Crystal	Symmetry	System	observed	Theory	Remark	Result
marcasite-type NiSe2	Pnnm	-	-	r2SCAN	-	rms displacement u<sub>rms</sub> of Ni along [100] at T = 298 K 0.085 Å; square root of the b-axis mean-square displacement of Ni at 298 K 0.084 Å; square root of the c-axis mean-square displacement (MSD) of Ni at 298 K 0.088 Å; rms displacement u<sub>rms</sub> of Se along [100] at T = 298 K 0.075 Å; square root of the b-axis mean-square displacement of Se at 298 K 0.075 Å; square root of the c-axis mean-square displacement (MSD) of Se at 298 K 0.086 Å
YAu<sub>2</sub>Ga<sub>2</sub> intermetallic	P4/nmm	(100) facet, 6.4 Å thick layer	-	HSE06	doubtful: it includes the strain energy of another functional's geometry	surface energy per unit area 1.1 J/m²
Fe<sub>3</sub>Ni intermetallic	P4/mmm	-	-	r2SCAN	-	CIE L* 81; CIE a* -2; CIELAB b* 2; C* 2
Lu2SiO5	P21/c	-	-	r2SCAN	-	dimensionless Fröhlich coupling strength for electrons 2.06; polaron binding energy for electrons 136 meV; electron effective mass including polaronic renormalisation 0.71 m_e; mean polar LO phonon energy 64 meV
potassium tungsten fluoride (K<sub>3</sub>WF<sub>7</sub>)	Cm	-	-	r²SCAN+U	-	energy above the convex hull 0.0 meV atom⁻¹; density 3.87 g/cc
Mg<sub>8</sub>Zn<sub>2</sub>In intermetallic	C2/m	-	-	r2SCAN	-	mean atoms-in-molecules (AIM) charge on Mg 1.20 e; mean atoms-in-molecules (AIM) charge on Zn -3.42 e; mean atoms-in-molecules (AIM) charge on In -2.76 e
apatite Ca<sub>5</sub>P<sub>3</sub>O<sub>12</sub>F(11-20) deposited on trigonal La<sub>2</sub>O<sub>2</sub>S(0001)	-	-	-	r²SCAN+rVV10 with HSE06 band edges	-	valence-band edge of the film above that of the substrate -2.27 eV; conduction-band edge of the film above that of the substrate 1.19 eV
corundum (Al<sub>2</sub>O<sub>3</sub>)	-	(Zn<sub>Al</sub> + V<sub>Al</sub>) complex	-	r2SCAN	Zn_Al–v_Al(0) can rearrange into a lower defect; Zn_Al–v_Al can rearrange into a lower defect	ε(0/1-) − E<sub>v</sub> 0.77 eV
rubidium titanium fluoride (Rb<sub>3</sub>TiF<sub>6</sub>)	P-1	-	-	r²SCAN+U	-	net magnetic moment μ 0.1 μB/atom
potassium cobalt chromium selenide (KCoCrSe<sub>3</sub>)	P2<sub>1</sub>/m	-	-	r²SCAN shifted to the HSE06 gap	-	refractive index at 589 nm in a direction 29° from the a axis 2.53; principal index of refraction at λ = 589 nm with vibration direction 50° from c 3.53; refractive index for 589 nm light polarised parallel to the b-axis 3.82
Ge<sub>3</sub>F<sub>8</sub>	P2<sub>1</sub>/c	V<sub>F</sub>, Wyckoff 4e, fractional coordinates (0.33, 0.19, 0.04), defect formation energy minimized over allowed chemical potentials	-	r²SCAN+rVV10 with HSE06 band edges	-	E<sub>form</sub> (E<sub>F</sub> at midgap) 0.85 eV
La<sub>4</sub>Si<sub>2</sub>O<sub>7</sub>S<sub>3</sub>	I4<sub>1</sub>/amd	V<sub>La</sub>, Wyck. 16h, x/a = 0, y/b = 0.01, z/c = 0.34	-	r²SCAN with HSE06 band edges	-	spectral width of the emission at room temperature (e⁻ capture, initial q = -2) 0.52 eV
La<sub>5</sub>Mg<sub>4</sub>Cu intermetallic	P4/mmm	-	-	r2SCAN	-	resistivity × MFP, worst axis 24.9 ×10⁻¹⁶ Ω m²; transport spin polarization P<sub>t</sub> -6 %
lanthanum actinium copper sulfide (LaAcCuS<sub>4</sub>)	P2<sub>1</sub>/m	-	-	r2SCAN	-	N_5d(E<sub>F</sub>) of La in states/(eV·La atom) 0.011; N_4f(E<sub>F</sub>) of La in states/(eV·La atom) 0.013; N_3d(E<sub>F</sub>) of Cu in states/(eV·Cu atom) 0.11; N_6d(E<sub>F</sub>) of Ac in states/(eV·Ac atom) 0.011; N_5f(E<sub>F</sub>) of Ac in states/(eV·Ac atom) 0.011; N_3p(E<sub>F</sub>) of S in states/(eV·S atom) 0.11
ordered Mg<sub>0.25</sub>Zn<sub>0.75</sub>S	I-42m	Li<sub>Zn</sub>, 4d site at (0, 0.5, 0.25), at the chemical potential limit giving the lowest defect formation energy	-	r²SCAN with HSE06 band edges	further charges may be stable	energy of formation for net charge +1 with the electron chemical potential at the VBM 1.25 eV; energy of formation for net charge 0 with the electron chemical potential at the VBM 1.17 eV; energy of formation for net charge -1 with the electron chemical potential at the VBM 1.75 eV
Al<sub>7</sub>P<sub>2</sub>As<sub>3</sub>Sb<sub>2</sub>	Cm	-	-	PET-MAD-S 1.6 (machine-learned potential)	-	ΔH<sub>f</sub> -0.5 eV/atom
phase III KNO<sub>3</sub>(11-20) grown on rhombohedral Al<sub>2</sub>O<sub>3</sub>(0001)	-	-	-	r²SCAN+rVV10	-	ideal work of separation (W<sub>sep</sub>) 1.08 J/m²; closest atomic contact across the interface 1.87 Å; interface dipole barrier -0.701 eV
magnesium vanadium rhodium boride (Mg<sub>2</sub>VRh<sub>5</sub>B<sub>2</sub>)	P4/mbm	(110) facet, terminated by half a plane of V, with MgRh<sub>2</sub> beneath	-	r2SCAN	-	magnetization integrated within the sphere around each topmost V atom 2.12 Bohr magnetons
yttrium gallium aluminum nitride (Y<sub>3</sub>GaAlN<sub>5</sub>)	I4mm	-	-	PBEsol	-	mean atomic volume 13 Å3/atom
CuZn intermetallic	Pnma	-	CuZn (Pm-3m): volume = 12.77 Å³/atom (diffraction)	r2SCAN	-	mean atomic volume 12 Å3/atom
manganese vanadium oxide (Mn<sub>2</sub>VO<sub>5</sub>)	C2/c	-	-	r²SCAN+U and HSE06	-	strongest infrared line wavenumber 766 cm⁻¹; infrared intensity I<sub>IR</sub> of the strongest IR-active phonon 2173 km/mol; sum of IR intensities 9422 km/mol; wavenumber of the highest-lying longitudinal polar phonon 932 cm⁻¹
Ti<sub>2</sub>Cr intermetallic	Cmcm	ε<sub>biax</sub> = -0.5% in the (001) plane	-	optB86b-vdW	-	DOS near E<sub>F</sub> (about ±0.2 eV) 1.376 states/eV per atom
NaTiO(AsO<sub>4</sub>)	P2<sub>1</sub>/c	-	-	r2SCAN	-	Ti quadrupolar coupling constant C<sub>Q</sub> (absolute value) 57.5 MHz; highest nuclear quadrupole resonance frequency of titanium 12.3 MHz; electric field gradient V<sub>zz</sub> at As -1.40 ×10²¹ V/m²; asymmetry parameter η of the As EFG tensor 0.39; As quadrupolar coupling constant C<sub>Q</sub> (absolute value) 10.6 MHz; highest nuclear quadrupole resonance frequency of arsenic 5.41 MHz
CaGeTe2	P4/mmm	-	-	MS-PBEl	-	CBM effective mass 0.10 m_e